DFT results

According to PBEsol, rhombohedral La2Te3 (R-3c) has a frequency of the lowest Γ-point optical mode (negative values denote imaginary frequencies) of 18.31 cm⁻¹, a mean κ_lat (T = 300 K) of 0.669 W/(m K), a phonon thermal conductivity κph in the plane normal to c at 300 K of 0.611 W/(m K), a κL,c(300 K) of 0.785 W/(m K), an isotopically pure lattice thermal conductivity κ_pure at 300 K, averaged over x, y and z of 0.670 W/(m K) and a mean electronic dielectric constant ε∞ of 8.396. As measured, La2Te3 (Th3P4 type, I-43d) has a thermal conductivity of 0.7 W/(m K).
At the HSE06+BSE level, ZnAgRhH6 (F-43m) shows a first bright exciton energy EX of 2.882 eV and an index of refraction n at a wavelength of 589 nm accounting for electron-hole attraction of 2.920.
At the r²SCAN with HSE06 band edges level, gallium on the phosphorus site in zinc-blende GaP (F-43m) (in the growth regime where the defect forms most readily) shows a ΔEf(q = +2) with the Fermi energy at the VBM of 1.42 eV, a ΔEf(q = +1) with the Fermi energy at the VBM of 1.47 eV, a ΔEf(q = 0) with the Fermi energy at the VBM of 1.94 eV, a ΔEf(q = -1) with the Fermi energy at the VBM of 2.79 eV and a ΔEf(q = -2) with the Fermi energy at the VBM of 4.19 eV.
At the r²SCAN+rVV10 with HSE06 band edges level, oxygen replacing selenium in tetragonal BiAl2Se4 (P4/nnc) (in the growth regime where the defect forms most readily) shows a formation energy for EF in the middle of the band gap of 1.45 eV.
According to r2SCAN, MgGaRhO4 (Imma) has a high-frequency dielectric constant of 4.91, an ionic permittivity of 4.42, an index of refraction of 2.22, a birefringence of 0.102, an optical reflectivity at photon energies below Eg of 0.143 and an electronic polarizability αe of 9.87 Å³ per formula unit.
At the r2SCAN level, TaPt2Zn2 (Cmmm) shows an atomic volume of 14.9 Å^3/atom.
According to r2SCAN, ScHfSi2 (Amm2) has a computed band gap Eg of 0.00 eV.
According to r²SCAN+U, monoclinic TlCuFeF6 (C2) has an effective mass of holes at an angle of 2° to [10−1] of 30 m0.
According to r2SCAN, tetragonal Cu4HfO4 (I4_1/a) has a crystal density of 7.65 g cm⁻³, an E_hull (compound itself excluded from the hull) of 176 meV/atom and a cohesive energy (E_coh) of 5.13 eV/atom.
According to r2SCAN, orthorhombic ordered YSe0.75S0.25 (Cmmm) has a real permittivity ε′ at 633 nm of -6.2 and an imaginary part of the dielectric function at 633 nm of 5.1.
According to r²SCAN+rVV10, MgCdSeS (R3m) has a lattice vibrational free energy at 50 K of 33 meV/atom, a lattice vibrational free energy at 100 K of 28 meV/atom, a lattice vibrational free energy at 200 K of 8 meV/atom, a lattice vibrational free energy at 298 K of -23 meV/atom, a lattice vibrational free energy at 600 K of -159 meV/atom and a lattice vibrational free energy at 1000 K of -398 meV/atom.
At the r2SCAN level, hexagonal Pt3Zn5Sn2 (P-6m2) shows an atomic volume of 17.1 Å^3/atom.
According to r2SCAN, orthorhombic Sc2AgSi3 (Fmmm) has a bulk elastic modulus of 103 GPa.
At the r²SCAN + spin-orbit coupling level, electrons in ZnBe3O4 (I-42m) shows a thermoelectric power (TEP) at 300 K with doping of 1e+18 per cubic centimetre of -390 uV/K, a thermoelectric power (TEP) at 300 K with doping of 1e+19 per cubic centimetre of -201 uV/K and a thermoelectric power (TEP) at 300 K with doping of 1e+20 per cubic centimetre of -62 uV/K.
At the r2SCAN level, monoclinic ordered W0.75Mo0.25 (P2/m) shows a CIELAB lightness of 80, an a* of -1, a CIELAB b* (+ yellow, − blue) of 3 and a C* value in CIELAB color space of 3.
According to r²SCAN + spin-orbit coupling, orthorhombic BaAu2GeS4 (I222) has an energy separation of the spin-split valence bands of 21 meV, a spin-splitting coefficient αVB of 0.26 eV Å, a conduction-band spin splitting of 9 meV and a k-linear conduction-band spin-splitting coefficient of 0.26 eV Å.
According to r²SCAN+rVV10, the InGaAs2(112) [zincblende (110)]/Sr2NBr(10-14) interface has an ideal work of separation of 0.73 J m⁻², a minimum interfacial distance of 2.24 Å and an interfacial dipole of 2.06 eV.
At the r2SCAN level, monoclinic Ba3SrAu (Cm) shows an elastic stiffness constant C11 of 24.5 GPa, an elastic stiffness constant C12 of 6.9 GPa, an elastic stiffness constant C13 of 6.0 GPa, an elastic stiffness constant C22 of 26.2 GPa, an elastic stiffness constant C23 of 7.9 GPa and an elastic stiffness constant C33 of 18.5 GPa.
According to r²SCAN+U, BaCu(CO3)F2 (P63/m) has a mean net atomic charge of Ba from Bader analysis of 1.74 e, a mean net atomic charge of Cu from Bader analysis of 1.33 e, a mean net atomic charge of C from Bader analysis of 2.38 e, a mean net atomic charge of O from Bader analysis of -1.29 e and a mean net atomic charge of F from Bader analysis of -0.78 e.
At the r2SCAN level, tetragonal MgIn6Ga (P4/mmm) shows a zz component of the Mg electric-field-gradient tensor in its principal axis system of 0.10 ×10²¹ V/m², an electric field gradient asymmetry η at the magnesium nucleus of 0.00, a magnitude of the Mg quadrupole coupling constant of 0.499 MHz, a highest nuclear quadrupole resonance frequency of magnesium of 0.150 MHz, a zz component of the Ga electric-field-gradient tensor in its principal axis system of 1.16 ×10²¹ V/m² and an electric field gradient asymmetry η at the gallium nucleus of 0.00.
At the r2SCAN level, crystalline RuTa on top of a-ZrO2, with 7 O/nm² at the interface (remark: a learned potential made the glass; this method failed its lab check) shows an eWF of 4.223 eV.
At the r²SCAN+rVV10 level, TiO2(100) (rutile structure) covered by Re(0001) shows an interlayer distance at the interface of 1.32 Å.
At the r²SCAN+U level, orthorhombic CaFe2(PO4)2(OH) (Pbam) shows an atomic volume of 11.1 Å^3/atom. As measured, it has a volume of 10.98 Å³/atom (diffraction).
According to PBEsol, a neutral hydrogen interstitial in tetragonal LaCu3Ga4 (P4/mmm) (32 atoms per supercell) has a mean density of states in a window of roughly ±0.4 eV centred on EF of 0.420 states/eV per atom.